PBE+D3(BJ) gives a 2D sheet of In3Se2S (space group #8) (2-layer stack) a cleavage energy of 0.32 J/m2. r²SCAN+U gives ZnFe2O4 (space group #122) a D_calc of 4.63 g/cm³ and an E_hull (compound itself excluded from the hull) of 64 meV atom⁻¹. Experimentally, ZnFe2O4 (spinel, Fd-3m) has a density of 5.33 g/cm³ (X-ray density). PBEsol+DMFT at 600 K with a fixed double counting predicts that CoPd2Te2 (space group #72) has a share of the density of states projected onto magnetic ions at the poorer gap edge in dynamical mean-field theory (0 if there is no gap or a wide band sets it) of 0.0 %. HSE06@PBE gives SiC (space group P63mc) (-0.5% biaxial strain in the (0001) plane) a calculated direct band gap of 4.134 eV. As measured, unstrained SiC (3C, F-43m) has a smallest direct gap of 6.0 eV (298 K). the learned potential PET-MAD, at its own relaxed structure and not DFT's predicts that LuSb2S4I (space group P21/m) has an equilibrium volume predicted by a machine-learned interatomic potential of 28.70 Å3/atom, a ML-potential energy of formation for structures optimised with the same potential of -0.917 eV/atom and a ΔE_MLIP vs. competing phases (all phases MLIP-relaxed) of 41 meV atom⁻¹. r2SCAN predicts that Ti5AlSn2 (space group #140) (remark: the magnetic order is undecided) has a magnetization M of 0.00 Bohr magnetons per atom. r²SCAN+U gives spinel ZnIn2O4 an atomic volume of 12.7 Å3/atom. the Bethe-Salpeter equation (on r²SCAN's bands, from G0W0's gap) predicts that RbSb2(PO4)(SO4)2 (space group #2) has a calculated optical gap (first bright exciton, based on the G₀W₀ band gap) of 5.92 eV. PBEsol gives CdGeN2 (space group #160) a C33 of 297.2 GPa, a C44 of 42.21 GPa, a Poisson's ratio (Voigt–Reuss–Hill average) of 0.342, a vL (polycrystal) of 5.394 km/s, a polycrystalline shear wave velocity of 2.642 km/s and an elastic-constant Debye temperature TD of 371.2 K. r2SCAN gives Fe2AlSi (space group #225) (remark: the magnetic order is undecided) a highest magnetic moment on any atom of 0.20 Bohr magnetons, a μ0M of 0.10 T, a magnitude of the spin polarisation of the Fermi-level density of states of 54 % and an energy of the lowest non-ferromagnetic order relative to the ferromagnetic state of 3 meV per magnetic atom. PBE+D3(BJ) predicts that a sheet of Cd2AsI (space group P3m1) (1 layer) has a cleavage energy of 0.28 J/m2. r2SCAN gives RbAu2As (space group #141) a formation energy per atom of -0.37 eV/atom. PET-OMAD-S (machine-learned potential) gives RuAl (space group #194) a C44 of 56.17 GPa, a Poisson's ratio (Voigt–Reuss–Hill average) of 0.360, a vL (polycrystal) of 5.692 km/s, a polycrystalline shear wave velocity of 2.660 km/s and an elastic-constant Debye temperature TD of 372.1 K. Experimentally, RuAl (Pm-3m) has a Poisson's ratio of 0.28 (polycrystal, experimental column of Table 8). PBEsol predicts that SnSi3C2Ge2 (space group #25) (ε_biax = +2.4% in the (100) plane) has a calculated electronic band gap of 0.00 eV. PBEsol predicts that Ti2InC MAX phase (+2% biaxial strain parallel to (0001), zero out-of-plane strain) has a DOS near EF (about ±0.2 eV) of 0.312 states/eV per atom and a mean biaxial stress (tension positive) of 6.875 GPa. r2SCAN predicts that BaS (space group #194) has a formation energy per atom of -2.39 eV/atom. When BaS (NaCl type, Fm-3m) is measured, the formation enthalpy is -443.5 kJ/mol, or -2.298 eV/atom (298 K).